r2SCAN+rVV10 gives orthorhombic Sn₂Sr₅Te₂ in #64 a convex hull distance ΔE_hull of 0.0 meV atom⁻¹, an energy of cohesion of 3.77 eV/atom, a D_calc of 4.86 g cm⁻³ and an E_form (SOC) of -1.364 eV/atom.
r²SCAN gives a neutral Al vacancy in Y8Al3N6 in P-3m1 (Al-rich) a formation energy of 0.34 eV.
r2SCAN+rVV10 gives Ta₂C(011̄1) (P3̄m1) on a SrTiO₃(110) (Pm3̄m) substrate a shortest nearest-neighbour distance across the interface of 2.04 angstrom and a dipole potential step across the interface of 0.68 eV.
HISS gives Cu3In2Sn3 in R-3m (remark: doubtful: it relaxed to a cell whose proportions differ from the given one's by over 8%) a calculated band gap of 0.00 eV.
r²SCAN predicts that rhombohedral BiGaMg₂O₆ in #146 has a softest optical mode frequency at q = 0 (negative if unstable) of 179.0 cm^-1.
r²SCAN gives tetragonal Cu₂Pd₉Hf in #123 an interband part of Im ε(ω) at a photon energy of 0.5 eV of 122, an interband part of Im ε(ω) at a photon energy of 0.75 eV of 69, an interband part of Im ε(ω) at a photon energy of 1 eV of 44, an interband part of Im ε(ω) at a photon energy of 1.25 eV of 34, an interband part of Im ε(ω) at a photon energy of 1.5 eV of 28 and an interband part of Im ε(ω) at a photon energy of 2 eV of 19.
r2SCAN+rVV10 predicts that TiAl₃(001) (I4/mmm) on a CdS(100) (F4̄3m) substrate has a shortest nearest-neighbour distance across the interface of 2.40 angstrom and a dipole potential step across the interface of -1.93 eV.
r2SCAN+rVV10 predicts that melt-quenched amorphous silicon-nitrogen (58 at.% Si and 42 at.% N, 2.467 g/cm3) (remark: a learned potential made the glass; this method failed its lab check; its conductivities tend to be low) has a harmonic Allen-Feldman heat conductivity at room temperature of 0.936 W m-1 K-1 and a thermal diffusivity at room temperature of 0.530 mm²/s.
r²SCAN gives cubic KSr₃Ge₂Ta₂O₁₂ in #224 a formation energy from the elements of -2.71 eV/atom.
r2SCAN+rVV10 gives trigonal CaTlRbBr₆ in #163 a zz component of the Ca electric-field-gradient tensor in its principal axis system of 0.21 ×10²¹ V/m², a quadrupole asymmetry parameter for calcium of 0.00, a modulus of the calcium nuclear quadrupole coupling e²Qq/h of 0.204 MHz, a highest NQR transition frequency for Ca of 0.044 MHz, a zz component of the Br electric-field-gradient tensor in its principal axis system of 26.2 ×10²¹ V/m² and a quadrupole asymmetry parameter for bromine of 0.37.
r²SCAN predicts that monoclinic Zr₆As₂O in #12 has a compression modulus of 141 GPa.
r2SCANh gives double perovskite BYNO a volume of 15.0 A^3/atom. In the lab, it shows a volume of 14.99 Å³/atom (diffraction).
PBEsol gives trigonal Cu₂ErAs₂ in #164 (lattice parameters set to UCu₂As₂ values) a density of states N(E) averaged over approximately E_F ± 0.2 eV of 1.492 states/eV per atom, a spin polarization near the Fermi level of -65.47 % and a maximum atom-resolved spin moment of 2.601 μB.
r2SCAN + SOC predicts that tetragonal GaCo₂Ge in #123 has a Co orbital moment for magnetization along the a axis of 0.024 μB.
r2SCAN with HSE06 band edges predicts that a Sb substitutional on Ge in orthorhombic BaGeOF₄ in #57 (at the defect's most favorable μ limit) has a defect formation energy ΔH_D,q (q = +1, E_F = E_V) of -2.76 eV and a defect formation energy ΔH_D,q (q = -1, E_F = E_V) of 5.19 eV.
r²SCAN gives monoclinic TlPt₂Sb₃ in #6 a hyperbolic bandwidth of 0.00 eV, a CIE 1976 a,b chroma of 2, a CIE L* of 79.9, an a* of -1, a CIE b* of 1 and a minimum plasma frequency over polarization directions of 3.76 eV.
rev-vdW-DF2 gives monoclinic GeBiSbSe₄ in #6 (Pm configuration, 56% heteroatomic pairs) a volume of 26.7 A^3/atom.
r²SCAN gives Ba3SrFe2O9 in P-3m1 (remark: not the ground state) a maximum atom-resolved spin moment of 2.429 μB.
PBEsol predicts that the neutral Zn vacancy in orthorhombic ZnMg₄Sr in #51 (48 atoms per supercell) has a density of states N(E) averaged over approximately E_F ± 0.4 eV of 0.498 states/eV per atom.
HSE06 gives orthorhombic Cd₂MgSe₂S in #36 a valence band complexity factor N_v*K* from HSE06 of 0.9, a smallest principal hole effective mass (HSE06) of 1.09 m_0, a largest principal hole effective mass (HSE06) of 1.51 m_0, a minimum vertical separation between the two highest valence bands near the VBM (HSE06) of 0.02 eV, an assured HSE06 complexity factor for holes of 0.9 and an assured valence-band density of states effective mass at the HSE06 level of 1.21 m_0.
Boltzmann equation in PET-MAD, on a structure that the potential relaxed and DFT didn't gives cubic ordered Hg₀.₂₅Cd₀.₇₅Se in #215 (temperature: 300) an average lattice thermal conductivity at room temperature from the Boltzmann transport equation with a machine-learned potential of 1.06 W m-1 K-1, a lattice thermal conductivity along the most conductive direction at room temperature from the Boltzmann transport equation with a machine-learned potential of 1.06 W m-1 K-1, a lowest principal lattice thermal conductivity (LTC) at room temperature from a phonon BTE calculation with a machine learning potential (MLP) of 1.06 W m-1 K-1, an anisotropy factor κ_lat(max)/κ_lat(min) at room temperature from the BTE with MLIP force constants of 1.00, an isotopically pure mean κ_L at room temperature (MLIP, BTE) of 1.07 W m-1 K-1 and an average phonon broadening relative to mode frequency at room temperature from the BTE with a machine-learning force field of 4.16 %.
r2SCAN+rVV10 predicts that monoclinic MnBiSe₂Cl in #12 has a number of 6s electrons per bismuth atom in filled states of 1.9, a band center ε_6s − E_VBM of occupied Bi states of -10.80 eV, a number of 6p electrons per bismuth atom in filled states of 2.3, a number of 3d electrons per manganese atom in filled states of 5.3, a band center ε_3d − E_VBM of occupied Mn states of -3.05 eV and a number of 4p electrons per selenium atom in filled states of 4.7.
PBEsol predicts that a Si substitutional on Ge in tetragonal ZnY₆GeN₈ in #111 (1-in-4 replacement) has a ΔE_sub of -1.90 eV.
r²SCAN gives orthorhombic IrBa₂O₅ in #62 (temperature: 600) a four-phonon contribution to the total scattering rate of heat-carrying phonons at 600 K (BTE, r2SCAN) of 18.0 % and a r2SCAN BTE mean free path Λ_50 at 50% thermal conductivity accumulation at 600 K of 6.8 nm.